Computed values

GGA-PBE predicts that monoclinic KNH2 in P21/m has a V/N of 14.1 Å^3/atom. In the lab, it shows a volume of 13.86 Å³/atom (diffraction).
GGA-PBE predicts that HfNbB$_4$ in Pmmm has a V/N of 9.6 Å^3/atom.
PET-OMat-S (machine-learned potential) predicts that MgPb$_3$Se$_4$ in Pm$\bar{3}$m has a V/N of 28.2 Å^3/atom.
r²SCAN+rVV10 gives PtSnS in R3 a V/N of 19.3 Å^3/atom.
GGA-PBE predicts that Sc$_3$Ti$_3$Al$_2$Ge$_2$ in P4mm has a V/N of 18.3 Å^3/atom.
r²SCAN gives LiC in Immm (at 2 GPa) a V/N of 11.1 Å^3/atom. In experiments on LiC (Immm) at ambient pressure, the volume is 11.99 Å³/atom (diffraction).
r²SCAN+rVV10 predicts that La$_2$ThB$_6$C$_3$ in R$\bar{3}$m has a V/N of 12.6 Å^3/atom.
PET-MAD-S 1.6 (machine-learned potential) gives Zr$_2$HfTaGe$_4$ in Pmmm (2/2 SL) a V/N of 18.3 Å^3/atom.
PET-OMAD-S (machine-learned potential) gives Si (at p = 8 GPa) a V/N of 18.6 Å^3/atom. Measurements on Si (Fd-3m) at ambient pressure find a volume of 20.02 Å³/atom (diffraction).
GGA-PBE gives Ta2Ru3RhB4 in P1 a V/N of 11.4 Å^3/atom.
PBE+D3(BJ) gives inverse perovskite Sr$_3$NSb a V/N of 27.7 Å^3/atom.
PET-MAD-S 1.6 (machine-learned potential) predicts that TaNbMo$_2$ in Fm$\bar{3}$m has a V/N of 16.8 Å^3/atom.
GGA-PBEsol gives TaGeSi in I4mm a V/N of 15.1 Å^3/atom.
r²SCAN predicts that SrNi$_2$O$_2$ in I4$_1$/amd has a V/N of 14.3 Å^3/atom.
r²SCAN gives MoBe$_4$C$_3$ in R$\bar{3}$m a V/N of 7.6 Å^3/atom.
r²SCAN+rVV10 predicts that AcRhTe in P2$_1$3 has a V/N of 27.1 Å^3/atom.
GGA-PBEsol predicts that Ti$_2$CGe MAX phase (biaxial ε$_∥$ = +2%, (0001) plane) has a V/N of 13.4 Å^3/atom.
r²SCAN predicts that alpha-MgPd$_3$ has a V/N of 15.2 Å^3/atom.
r²SCAN gives TcAl$_2$ in I4/mmm a V/N of 14.3 Å^3/atom.
r²SCAN predicts that CsCa(OH)3 in R3c has a V/N of 13.4 Å^3/atom.
PET-OMAD-S (machine-learned potential) gives inverse perovskite Ti$_3$InN a V/N of 14.3 Å^3/atom.
PET-OMAD-S (machine-learned potential) gives LiIrAl$_2$ in Fm$\bar{3}$m a V/N of 13.4 Å^3/atom. In experiments on it, the volume is 13.54 Å³/atom (diffraction).
r²SCAN+U gives Na$_3$Fe$_4$O$_8$ in P$\bar{4}$ a V/N of 13.6 Å^3/atom.
r²SCAN predicts that LiPdCuSb in F$\bar{4}$3m has a V/N of 15.4 Å^3/atom.
r²SCAN+rVV10 predicts that TlInS$_2$ in Fd$\bar{3}$m has a V/N of 23.5 Å^3/atom. In experiments on TlInS2 (P63/mmc), the volume is 23.63 Å³/atom (diffraction).
r²SCAN predicts that Ra3Ga3NbSi2O14 in P1 has a V/N of 14.9 Å^3/atom.
GGA-PBE gives CaAu in Pnma a V/N of 25.8 Å^3/atom.
r²SCAN gives TmNi2Ge in Pnma a V/N of 15.2 Å^3/atom.
r²SCAN predicts that Pd4GaAl5 in P-3m1 has a V/N of 15.9 Å^3/atom.
r²SCAN predicts that Li4Al3Si3O12Cl in P-43n has a V/N of 13.0 Å^3/atom.
r²SCAN predicts that PbBr$_2$ in P2$_1$/m has a V/N of 34.1 Å^3/atom. In the lab, PbBr2 (Pnma) shows a volume of 30.34 Å³/atom (diffraction).
r²SCAN+rVV10 predicts that LiLa$_2$HO$_3$ in Immm has a V/N of 12.3 Å^3/atom.